Computed values

Formula  Symmetry  measured  Theory  Remark  Result
Ni2SnRuO6  R-3m  -  r2SCAN+U+rVV10  -  max. atomic moment 1.61 Bohr magnetons; J$_{s}$ 0.00 T; abs((N_↑ − N_↓)/(N_↑ + N_↓)) at E$_{F}$ 0.00 %; min(E$_{non}$-FM) − E$_{FM}$ -27 meV per magnetic atom
hexagonal VGdB$_{4}$  P6/mmm  -  r2SCAN  the magnetic order is undecided  max. atomic moment 7.01 Bohr magnetons; J$_{s}$ 0.00 T; abs((N_↑ − N_↓)/(N_↑ + N_↓)) at E$_{F}$ 0.00 %; min(E$_{non}$-FM) − E$_{FM}$ 0.0 meV per magnetic atom
tetragonal Ni$_{9}$Ge  P4/mmm  -  PBEsol  the magnetic order is undecided  max. atomic moment 0.68 Bohr magnetons; J$_{s}$ 0.46 T; abs((N_↑ − N_↓)/(N_↑ + N_↓)) at E$_{F}$ 70 %; min(E$_{non}$-FM) − E$_{FM}$ 0.0 meV per magnetic atom
Ni2PtGa  P4/mmm  -  r2SCAN  -  max. atomic moment 0.52 Bohr magnetons; J$_{s}$ 0.23 T
trigonal CoNi$_{2}$S$_{6}$  P$\bar{3}$  -  r2SCAN  -  max. atomic moment 1.36 Bohr magnetons; J$_{s}$ 0.00 T; abs((N_↑ − N_↓)/(N_↑ + N_↓)) at E$_{F}$ 0.00 %; min(E$_{non}$-FM) − E$_{FM}$ -25 meV per magnetic atom
tetragonal TcVO$_{4}$  I4$_{1}$md  -  r2SCANh  -  max. atomic moment 1.62 Bohr magnetons; J$_{s}$ 0.00 T; min(E$_{non}$-FM) − E$_{FM}$ -10 meV per magnetic atom
monoclinic GaCo$_{2}$Fe$_{8}$  C2/m  -  r2SCAN  -  max. atomic moment 2.84 Bohr magnetons; J$_{s}$ 2.243 T; abs((N_↑ − N_↓)/(N_↑ + N_↓)) at E$_{F}$ 32 %; min(E$_{non}$-FM) − E$_{FM}$ 78 meV per magnetic atom
rhombohedral Pd$_{6}$NiB  R$\bar{3}$  -  r2SCAN  the magnetic order is undecided  max. atomic moment 1.10 Bohr magnetons; J$_{s}$ 0.13 T; abs((N_↑ − N_↓)/(N_↑ + N_↓)) at E$_{F}$ 40 %; min(E$_{non}$-FM) − E$_{FM}$ 4 meV per magnetic atom
Ni2Pd7Te  P-3  -  PBEsol  the magnetic order is undecided  max. atomic moment 0.83 Bohr magnetons; J$_{s}$ 0.17 T; abs((N_↑ − N_↓)/(N_↑ + N_↓)) at E$_{F}$ 46 %; min(E$_{non}$-FM) − E$_{FM}$ 0.0 meV per magnetic atom
orthorhombic FeKO$_{2}$  Pnnm  FeKO2 (Pbca): ordered moment 3.91 μB (for Fe, neutron powder diffraction)  r2SCAN+U  -  max. atomic moment 3.71 Bohr magnetons; J$_{s}$ 0.00 T; min(E$_{non}$-FM) − E$_{FM}$ -308.5 meV per magnetic atom
Mn7Ir5  Pmmm  -  r2SCAN  -  max. atomic moment 3.59 Bohr magnetons; J$_{s}$ 0.26 T; abs((N_↑ − N_↓)/(N_↑ + N_↓)) at E$_{F}$ 18 %
hexagonal Mn$_{2}$Ta  P6$_{3}$/mmc  -  r2SCAN  -  max. atomic moment 2.76 Bohr magnetons; J$_{s}$ 0.00 T; abs((N_↑ − N_↓)/(N_↑ + N_↓)) at E$_{F}$ 0.00 %; min(E$_{non}$-FM) − E$_{FM}$ -90 meV per magnetic atom
Ti7Mo3Te16  Cm  -  r2SCAN  -  max. atomic moment 0.90 Bohr magnetons; abs((N_↑ − N_↓)/(N_↑ + N_↓)) at E$_{F}$ 0.00 %
Ga2Nb3O8  P63mc  -  r2SCAN  the magnetic order is undecided  max. atomic moment 0.15 Bohr magnetons; J$_{s}$ 0.08 T; abs((N_↑ − N_↓)/(N_↑ + N_↓)) at E$_{F}$ 100 %
orthorhombic PtRh$_{5}$Co$_{4}$  Amm2  -  PBEsol  -  max. atomic moment 1.92 Bohr magnetons; J$_{s}$ 0.94 T; abs((N_↑ − N_↓)/(N_↑ + N_↓)) at E$_{F}$ 9 %; min(E$_{non}$-FM) − E$_{FM}$ 28 meV per magnetic atom
rhombohedral NbTa$_{2}$CoBa$_{4}$O$_{12}$  R$\bar{3}$m  -  r2SCAN  the magnetic order is undecided  max. atomic moment 2.19 Bohr magnetons; J$_{s}$ 0.00 T
monoclinic Ti$_{4}$CoSe$_{8}$  C2/m  -  r2SCAN  the magnetic order is undecided  max. atomic moment 1.90 Bohr magnetons; J$_{s}$ 0.06 T; abs((N_↑ − N_↓)/(N_↑ + N_↓)) at E$_{F}$ 28 %; min(E$_{non}$-FM) − E$_{FM}$ 3 meV per magnetic atom
orthorhombic TiScTe  Pnma  -  r2SCAN+rVV10  the magnetic order is undecided  max. atomic moment 0.49 Bohr magnetons; J$_{s}$ 0.00 T; abs((N_↑ − N_↓)/(N_↑ + N_↓)) at E$_{F}$ 0.00 %; min(E$_{non}$-FM) − E$_{FM}$ -4.6 meV per magnetic atom
cubic ZnNi$_{3}$  Pm$\bar{3}$m  -  r2SCAN  -  max. atomic moment 0.54 Bohr magnetons; J$_{s}$ 0.39 T; abs((N_↑ − N_↓)/(N_↑ + N_↓)) at E$_{F}$ 57 %; min(E$_{non}$-FM) − E$_{FM}$ 49 meV per magnetic atom
RuBe2  Fd-3m  -  r2SCAN  -  max. atomic moment 0.65 Bohr magnetons; J$_{s}$ 0.26 T; abs((N_↑ − N_↓)/(N_↑ + N_↓)) at E$_{F}$ 39 %; min(E$_{non}$-FM) − E$_{FM}$ 14.3 meV per magnetic atom
orthorhombic Mn$_{2}$K$_{3}$H$_{2}$F$_{5}$  Immm  -  r2SCAN+rVV10  -  max. atomic moment 3.85 Bohr magnetons; J$_{s}$ 0.00 T; min(E$_{non}$-FM) − E$_{FM}$ -63 meV per magnetic atom
orthorhombic PdNbS$_{3}$  Pmma  -  r2SCAN+rVV10  the magnetic order is undecided  max. atomic moment 0.14 Bohr magnetons; J$_{s}$ 0.02 T; abs((N_↑ − N_↓)/(N_↑ + N_↓)) at E$_{F}$ 33 %; min(E$_{non}$-FM) − E$_{FM}$ 1 meV per magnetic atom
trigonal Sc$_{4}$CON$_{2}$  P$\bar{3}$m1  -  PBEsol  the magnetic order is undecided  max. atomic moment 0.08 Bohr magnetons; J$_{s}$ 0.01 T; abs((N_↑ − N_↓)/(N_↑ + N_↓)) at E$_{F}$ 1 %; min(E$_{non}$-FM) − E$_{FM}$ 1 meV per magnetic atom
triclinic VBaSe$_{4}$  P1  -  r2SCAN  the magnetic order is undecided  max. atomic moment 1.31 Bohr magnetons; J$_{s}$ 0.00 T